HSE06 run on corundum-type Ir2O3 finished: calculated band gap = 2.62 eV
PBEsol run on Ir8Ni intermetallic [No. 139], +0.75% strain applied along the [100] axis finished: calculated band gap = 0.00 eV
HSE06 run on silver palladium oxide (AgPdO3) [No. 65] finished: calculated band gap = 0.00 eV
HSE06 run on Rb4NpO5 [I4] finished: calculated band gap = 3.81 eV
HSE06 run on tungsten oxide (W3O8) [No. 55] finished: calculated band gap = 0.00 eV
HSE06 run on magnesium zinc oxide (MgZn2O3) [No. 164] finished: calculated band gap = 3.70 eV; vs measured: MgZn2O3 (alloy, P63mc): band gap = 3.99 eV (film, optical transmission)
HSE06 run on lanthanum europium telluride (LaEuTe4) [No. 99] finished: calculated band gap = 0.00 eV
HSE06 run on AgMg6GaSe8 [F-43m] finished: calculated band gap = 1.20 eV